{"formula": "TmMnO3 (hexagonal, LuMnO3 type, P63cm, 30 atoms per cell, 298 K, cooled from 1100 °C, X-ray diffraction)", "source": "measured", "unit-cell volume": "362.8 Å³, or 12.09 Å³ per atom"}
{"formula": "ScRh (CsCl type, Pm-3m, Z = 1)", "source": "measured", "unit-cell volume": "32.89 Å³, or 16.45 Å³ per atom"}
{"formula": "BN (hexagonal, P63/mmc, Z = 2)", "source": "measured", "unit-cell volume": "36.38 Å³, or 9.10 Å³ per atom"}
{"formula": "Ti4P3 (I-43d, 28 atoms per cell, diffraction)", "source": "measured", "unit-cell volume": "410.1 Å³, or 14.65 Å³ per atom"}
{"formula": "Eu2Zn2As3 (C2/m, Z = 4, 173 K, diffraction)", "source": "measured", "unit-cell volume": "650.7 Å³, or 23.24 Å³ per atom"}
{"formula": "LaCuSO (ZrCuSiAs type, P4/nmm, Z = 2)", "source": "measured", "unit-cell volume": "136.3 Å³, or 17.04 Å³ per atom"}
{"formula": "Cs2KRhF6 (elpasolite, Fm-3m, 40 atoms per cell, powder)", "source": "measured", "unit-cell volume": "741 Å³, or 18.52 Å³ per atom"}
{"formula": "SmZn2 (Imma, 12 atoms per cell, diffraction)", "source": "measured", "unit-cell volume": "252.2 Å³, or 21.01 Å³ per atom"}
{"formula": "YbNi4Cd (F-43m, 24 atoms per cell, single crystal, 295 K, powder XRD with Si standard)", "source": "measured", "unit-cell volume": "339.3 Å³, or 14.14 Å³ per atom"}
{"formula": "GaAs (zinc blende, F-43m, 8 atoms per cell)", "source": "measured", "unit-cell volume": "178.5 Å³, or 22.31 Å³ per atom"}
{"formula": "Ca3NiMnO6 (K4CdCl6 type, R-3c, hexagonal axes, 66 atoms per cell)", "source": "measured", "unit-cell volume": "757.1 Å³, or 11.47 Å³ per atom"}
{"formula": "K3Bi (P63/mmc, 8 atoms per cell, diffraction)", "source": "measured", "unit-cell volume": "361.4 Å³, or 45.17 Å³ per atom"}
{"formula": "Th (β, bcc, Im-3m, 2 atoms per cell, high-temperature phase, stable above 1380 C)", "source": "measured", "unit-cell volume": "69.68 Å³, or 34.84 Å³ per atom"}
{"formula": "Ba2InBiS5 (Cmc21, Z = 4, 293 K, diffraction)", "source": "measured", "unit-cell volume": "984.8 Å³, or 27.36 Å³ per atom"}
{"formula": "URhIn5 (tetragonal HoCoGa5-type, P4/mmm, 7 atoms per cell, single crystal X-ray diffraction)", "source": "measured", "unit-cell volume": "158.5 Å³, or 22.64 Å³ per atom"}
{"formula": "TeCr2O6 (trirutile, P42/mnm, Z = 2)", "source": "measured", "unit-cell volume": "186.3 Å³, or 10.35 Å³ per atom"}